TASK gives Fe2BiSbO8 (Immm) (+2.4% uniaxial strain along [100]) a net spin moment of 0.00 μB/atom.
r²SCAN+U predicts that potassium vanadium oxide (KV₄O₁₀) (Cmcm) has a net spin moment of 0.07 μB/atom.
HSE gives manganese carbide (Mn₂C) (I4/mcm) (at the lattice parameters of Mn₂B) a net spin moment of 1.86 μB/atom.
GGA-PBEsol predicts that Fe5Co2Pt (R3m) has a net spin moment of 2.14 μB/atom.
r²SCAN predicts that radium boride (RaB₆) (Pm-3m) has a net spin moment of 0.00 μB/atom.
revTPSS predicts that Hf₃Mn₂Co intermetallic (P4/mmm) has a net spin moment of 0.06 μB/atom.
r²SCAN gives sodium protactinium uranium oxide (NaPa₂UO₈) (F222) a net spin moment of 0.08 μB/atom.
r²SCAN+rVV10 gives C₁₈H₃₂MnN₂O₈P₂ (P-1) a net spin moment of 0.08 μB/atom.
r²SCAN predicts that Hf3Co5B2 (P4/mbm) has a net spin moment of 0.00 μB/atom.
r²SCAN gives gadolinium scandium oxide (Gd₃ScO₆) (Cmc2₁) (remark: the magnetic order is undecided) a net spin moment of 0.00 μB/atom.
Measurements on MnSnTeO6 (chiral trigonal, MnSb2O6 type, P321) find a saturation moment per atom of 0.5444 μB (powder, 2.5 K, pulsed-field magnetisation). r²SCAN+U predicts that MnSnTeO6 (P-31c) has a net spin moment of 0.00 μB/atom.
r²SCAN gives Sc4P3S (I4/mmm) a net spin moment of 0.00 μB/atom.
LAK predicts that L12 Co₃Ti (Pm-3m) ((110) in-plane biaxial strain of -1.2%) (remark: doubtful) has a net spin moment of 0.70 μB/atom.
revPBE gives CuCaP₂O₇ (P2₁/c) (remark: in its own antiferromagnetic order) a net spin moment of 0.00 μB/atom.
HSE gives sodium lanthanum tantalum oxide (NaLaTa₂O₇) (I-4m2) a net spin moment of 0.00 μB/atom.
r²SCAN gives ytterbium iron nickel germanide (YbFeNiGe₂) (I-4m2) a net spin moment of 0.00 μB/atom.
r²SCAN predicts that Mn₂PdAu₅ intermetallic (Pbam) has a net spin moment of 0.00 μB/atom.
r²SCAN gives Be₄SiC₃ (P-4m2) a net spin moment of 0.00 μB/atom.
GGA-PBEsol gives magnesium vanadium bromide (MgVBr₆) (R-3) ((0001) in-plane biaxial strain of -1.5%) a net spin moment of 0.12 μB/atom.
r²SCAN+U predicts that cadmium uranium fluoride (Cd₂UF₈) (I-42m) has a net spin moment of 0.18 μB/atom.
r²SCAN+rVV10 predicts that NiFeTiZrSb₂ (P2₁/m) has a net spin moment of 0.00 μB/atom.
GGA-PBEsol gives MnFe5GeGa (Amm2) a net spin moment of 1.42 μB/atom.
r²SCAN+rVV10 gives dittmarite-type KMgPO₄·H₂O a net spin moment of 0.00 μB/atom.
r²SCAN+rVV10 gives GdAgSe2 (I41md) a net spin moment of 0.00 μB/atom.